Calculated properties

[r2SCAN] HfZrSi₂O₈ (#6): average volume per atom = 11 Å³/atom
[r2SCAN] Tl₂NbV₅O₁₆ (#2): average volume per atom = 15 Å³/atom
[HSE06] tetragonal CuRh₂O₄: average volume per atom = 11 Å³/atom [observed: volume 10.76 Å³/atom (295 K, diffraction)]
[r²SCAN+rVV10] C₁₁H₁₄N₂O₃ (#1): average volume per atom = 9 Å³/atom
[r²SCAN+rVV10] Ag₂Cu₄Ta₂TeSe₇ (#6): average volume per atom = 24 Å³/atom
[r2SCAN] Ti₀.₅Ge₀.₅O₂ (#136), random solid solution: average volume per atom = 10 Å³/atom
[HSEsol] ZnSb₂Te₄ (#227): average volume per atom = 32 Å³/atom
[r2SCAN] La2Co3RuAs4 (P-4m2): average volume per atom = 17 Å³/atom